Ca2SnO4 (Pbam), Se substituting for Sn, 1 in 4 by HSE -> calculated widest gap near the Fermi level 3.666 eV, calculated gap between filled and empty levels 3.666 eV [measured: undoped Ca2SnO4 (Pbam): band gap 5.05 eV]
spinel zinc gallium oxide, beryllium atom occupying a zinc lattice site, 1 in 4 by DD-PBE0 -> calculated widest gap near the Fermi level 5.510 eV, calculated gap between filled and empty levels 5.510 eV
rhombohedral lanthanum aluminium oxide (R-3c, #167), gallium atom occupying an aluminum lattice site, 1 in 8 by revPBE0 -> calculated widest gap near the Fermi level 6.233 eV, calculated gap between filled and empty levels 6.233 eV [measured: undoped LaAlO3 (R-3c): band gap 5.6 eV (single crystal, optical measurement)]
Mg2GeSi2O8 (C2/m, #12) by HSE -> calculated widest gap near the Fermi level 5.319 eV, calculated gap between filled and empty levels 5.319 eV
Ge8S3Se3Te2 (Cm, #8), aluminum atom occupying a germanium lattice site (site 2 of 6), 1 in 16 by HSE -> calculated widest gap near the Fermi level 0.571 eV, calculated gap between filled and empty levels 0.571 eV, net spin moment of the cell 1 μB, largest spin moment on one atom 0.239 μB
dimagnesium tricarbide (Mg2C3) (C2/m, #12), germanium atom occupying a carbon lattice site (5-fold site), 1 in 24 by mBEEF -> calculated widest gap near the Fermi level 1.594 eV, calculated gap between filled and empty levels 1.594 eV
Pb4S3Se (Fmm2), neutral Se-on-Pb antisite (next to 4 S and 2 Se), 32-atom cell by HSE -> calculated widest gap near the Fermi level 0.620 eV, calculated gap between filled and empty levels 0.620 eV
AuPd2AgO4 (P2/m, #10), neutral oxygen monovacancy (4-fold site), 24-atom cell by HSE -> calculated widest gap near the Fermi level 0.566 eV, calculated gap between filled and empty levels 0.167 eV